DFT (r2SCAN) run on Ag2InF5 (space group Pnma, #62) finished: electron density-of-states effective mass = 0.42 m_e, effective density of states at the conduction band edge at 300 K = 6.8e+18 cm^-3, energy offset of the second conduction band from the first = 1.77 eV, effective mass (holes) = 8.4 m_e, mdh* = 15 m_e, NV (300 K) = 1.4e+21 cm^-3
DFT (r2SCAN) run on ScCo2Sn2 (space group Pmmn, #59), (010)-oriented surface finished: specific surface energy = 1.17 J/m²
DFT (r2SCAN) run on Sr2InNbO6 (space group P21/c) finished: one-dimensional rms displacement of Sr atoms at 0 K = 0.042 Å, one-dimensional rms displacement of In atoms at 0 K = 0.031 Å, one-dimensional rms displacement of Nb atoms at 0 K = 0.031 Å, one-dimensional rms displacement of O atoms at 0 K = 0.060 Å
r2SCAN with HSE06 band edges run on SiB3 (space group Imma), C on Si's site, site 8i at 0.23 0.25 0.56 finished: E_ZPL (hole capture, initial charge -1) = 1.70 eV, Franck–Condon shift for hole capture at charge -1 = 0.36 eV, mean phonon energy Eph for capture of a hole by the -1 charge state = 51 meV, lower bound on the electron–phonon coupling strength (Huang–Rhys S) for hole capture at defect charge -1 = 7.1, classical hole capture barrier (q = -1) = 1.22 eV, PL band maximum ħω_max for radiative capture of a VBM hole in charge state -1 = 1.33 eV
DFT (r2SCAN) run on Ba5Ru2O9Br2 (space group P63/mmc), at 600 K finished: size of cubic forces relative to harmonic forces in per cent for classical thermal motion = 24, percentage contribution of four-phonon processes to the scattering of heat-carrying phonons = 18, wave-like tunneling share of κL in percent = 34
DFT (r2SCAN) run on HgCd5O6 (space group C2/m, #12) finished: occupation n_5d per Hg atom = 9.9, occupied Hg 5d band center relative to the Fermi level = -5.38 eV, occupation n_4d per Cd atom = 9.9, occupied Cd 4d band center relative to the Fermi level = -6.94 eV, occupation n_2p per O atom = 5.3, occupied O 2p band center relative to the Fermi level = -2.33 eV
DFT (r2SCAN) run on MgPd4PtAs (space group P4/mmm, #123) finished: bulk elastic modulus = 161 GPa
DFT (r2SCAN) run on RbK2InCl4 (space group P2/m), +1.5% biaxial strain in the (001) plane, other dimensions held finished: lowest optical-branch frequency at the BZ center (negative for an imaginary mode) = 10.14 cm⁻¹, relative permittivity εr (electronic contribution, averaged over directions) = 2.684, static refractive index n(0) averaged over directions = 1.638
DFT (r2SCAN) run on Mg5Al (space group P-62m) finished: mean Bader effective charge QB of Al = -3.58 e
DFT (r2SCAN) run on CaAg2F8 (space group I422, #97) finished: maximum longitudinal piezoelectric modulus e = 0.00 C/m2, longitudinal piezoelectric d constant maximised over direction = 0.0 pC/N, largest piezoelectric shear constant d = 1.7 pC/N, hydrostatic piezoelectric strain coefficient (magnitude) = 0.0 pC/N, largest longitudinal open-circuit electric field per unit uniaxial stress = 0.0 mV m/N, largest electromechanical coupling k_t² = 0.0 %
r2SCAN+rVV10 run on ordered AlSb0.25As0.75 (space group P-43m, #215), (331)-oriented surface finished: specific surface energy = 1.09 J/m²
DFT-PBEsol run on In6P3As2Sb (space group Pmm2, #25) finished: bulk elastic modulus = 58 GPa
DFT (r2SCAN) run on BaPrMn2O5 (space group P4/mmm) finished: Mn–O nearest-neighbor distance = 1.99 Å, Pr–O nearest-neighbor distance = 2.51 Å, Ba–O nearest-neighbor distance = 2.81 Å
r2SCAN with HSE06 band edges run on BaYAuS3 (space group Cmcm, #63), S vacancy (V_{S}), Wyckoff position 8f (0, 0.37, 0.55), at the chemical potential limit most favorable to the defect (remark: further charges may be stable; By its imaginary polar vibration the perfect crystal would distort at 0 K, and these numbers are for the undistorted form) finished: defect formation energy with EF halfway between the VBM and CBM = 1.60 eV
DFT-PBEsol run on Ba2AgAuTe2F2 (space group P-4m2, #115) finished: calculated direct band gap = 0.955 eV
DFT (r2SCAN) run on K2Se2O5 (space group P1, #1) finished: occupation n_3p per K atom = 6.0, DOS-weighted average of E − E_VBM over occupied K 3p states = -11.60 eV, occupation n_4p per Se atom = 2.2, DOS-weighted average of E − E_VBM over occupied Se 4p states = -4.57 eV, occupation n_2p per O atom = 4.9, DOS-weighted average of E − E_VBM over occupied O 2p states = -2.30 eV
DFT (r2SCAN) run on Sr3CoON2 (space group P4/mmm, #123), evaluated at temperature T = 600 K finished: size of cubic forces relative to harmonic forces in per cent for classical thermal motion = 28, percentage contribution of four-phonon processes to the scattering of heat-carrying phonons = 19, wave-like tunneling share of κL in percent = 12
PET-OMat (a learned potential that was trained on PBE), at its own relaxed structure and not DFT's run on dolerophanite (copper oxysulfate) finished: heat of formation = -0.92 eV per atom; vs measured: formation enthalpy = -917 kJ/mol (powder, 298.15 K, HCl solution calorimetry)
r2SCAN+rVV10 run on La4GeS2 (space group Cmcm, #63) finished: occupation n_5d per La atom = 2.1, occupied La 5d band center relative to the Fermi level = -2.24 eV, occupation n_4f per La atom = 0.1, occupied La 4f band center relative to the Fermi level = -2.06 eV, occupation n_4s per Ge atom = 1.4, occupied Ge 4s band center relative to the Fermi level = -7.77 eV
DFT (r2SCAN) run on Mg2CdN2 (space group I4/mmm), on the lattice of Mg2ZnN2 finished: lowest optical-branch frequency at the BZ center (negative for an imaginary mode) = 100.4 cm⁻¹
PBEsol+DMFT at 600 K with a fixed double counting, paramagnetic run on Sc4CoPd3Sb4 (space group P-43m, #215), double counting: fixed, bands: pbesol, kelvin: 600 finished: energy gap from paramagnetic DMFT = 0.0 eV, correlation-induced mass enhancement calculated with DMFT = 1.24, linear specific-heat coefficient γ (DMFT, per f.u.) = 20.2 mJ/(mol K²), largest long-lived local moment of the paramagnet along a single axis from dynamical mean-field theory = 0.33 Bohr magnetons, largest single-axis instantaneous local moment from dynamical mean-field theory = 1.38 Bohr magnetons
r2SCAN shifted to the HSE06 gap run on Li2SmGdF8 (space group I-4, #82) finished: zero-frequency electronic refractive index = 1.47, high-frequency dielectric constant = 2.15, refractive index at 589 nm = 1.47, birefringence Δn at long wavelengths = 0.014, birefringence Δn at 589 nm = 0.015, Abbe number (νd) = 120
DFT (r2SCAN) run on YAgIn (space group P63/mmc, #194) finished: average QTAIM atomic volume of Y = 17.2 Å³, average QTAIM atomic volume of Ag = 26.0 Å³, average QTAIM atomic volume of In = 27.3 Å³
MVS run on LaPdSb (space group F-43m, #216) finished: electron effective mass = 0.54 m_e
DFT (r2SCAN) run on Ca4Zn4As3PH4 (space group Cm) finished: orientationally averaged effective hole mass (harmonic average) = 0.399 m_e, enthalpy of mixing ΔH_mix from the P63mc end members CaZnPH and CaZnAsH = 1.797 meV per atom
r2SCAN+rVV10 run on Zn2InBi2 (space group I4/mmm, #139) finished: shear modulus = 10.1 GPa, Young's modulus of elasticity = 27.8 GPa, Poisson coefficient = 0.37, volumetric mass density = 8.53 g/cm³, bulk modulus B = 36.9 GPa, universal anisotropy = 2.8
DFT (r2SCAN) run on trirutile Ta2VO6, vanadium 2p core state, reference: vanadium, in space group 229 finished: initial-state component of the XPS chemical shift = -0.81 eV
r2SCAN+rVV10 run on BiHfSbO4S (space group P21/c, #14) (remark: or more) finished: hole effective mass in the heaviest direction = 50 m_e
DFT (r2SCAN) run on Ti2AgCu (space group P4mm) finished: lowest optical-branch frequency at the BZ center (negative for an imaginary mode) = 150.2 cm⁻¹
DFT (r2SCAN) run on TlLuBeS3 (space group Cmcm) finished: occupation n_3p per S atom = 4.6, DOS-weighted average of E − E_VBM over occupied S 3p states = -2.47 eV
DFT (r2SCAN) run on La2Ru2Ga2B (space group C2/m, #12) finished: CIELAB lightness L* = 74, a* = 0.00, CIELAB b* (+ yellow, − blue) = 0.00, C* = 0.00
r2SCAN+rVV10 run on tetragonal Bi2OS2(001) covered by tetragonal Sn(110) finished: shortest interfacial contact distance = 3.57 Å